Experimentally, SiC (P63mc) has a standard entropy of 16.5 J/(mol K) (6-layer polytype, 298.15 K, evaluated compilation).
Q: What does DFT (PBEsol) give for moissanite-6H (SiC)?
A: The entropy at 298.15 K is 17.334 J/(mol K).

Task: estimate the DFT (PBEsol) result for trigonal Al₂PSb (space group P3m1).
Answer: entropy at 298.15 K 111.80 J/(mol K)

Experiment gives Ge (Fd-3m) a standard entropy of 31.1 J/(mol K) (298.15 K, evaluated compilation).
Q: What does DFT (PBEsol) give for 4H-Ge (relaxed from P63/mmc)?
A: The entropy at 298.15 K is 32.44 J/(mol K).

Task: estimate the DFT (PBEsol) result for rhombohedral SnSi₃ (space group R3m).
Answer: entropy at 298.15 K 101.24 J/(mol K)

Task: estimate the PET-OMAD-S (machine-learned potential) result for hexagonal K₃Sb.
Answer: entropy at 298.15 K 205.40 J/(mol K)

Q: What does DFT (PBEsol) give for TlLuS2 (space group R-3m)?
A: The entropy at 298.15 K is 160.96 J/(mol K).

Task: estimate the DFT (PBEsol) result for layered LiRhO2 (space group R-3m).
Answer: entropy at 298.15 K 69.04 J/(mol K)

Task: estimate the DFT (PBEsol) result for RbTlO2 (space group R-3m).
Answer: entropy at 298.15 K 125.56 J/(mol K)

As measured, Mg (P63/mmc) has a standard entropy of 7.77 cal/(mol K) (298 K, heat capacity integration).
Q: What does DFT (PBEsol) give for hcp Mg?
A: The entropy at 298.15 K is 31.48 J/(mol K).

Task: estimate the PET-OMAD-S (machine-learned potential) result for NaTiS2 (space group R-3m).
Answer: entropy at 298.15 K 111.48 J/(mol K)

Task: estimate the PET-OMAD-S (machine-learned potential) result for trigonal GaAlP₂ (space group P3m1).
Answer: entropy at 298.15 K 98.52 J/(mol K)

Task: estimate the PET-OMAD-S (machine-learned potential) result for ZrSiO (space group P4/nmm).
Answer: entropy at 298.15 K 63.03 J/(mol K)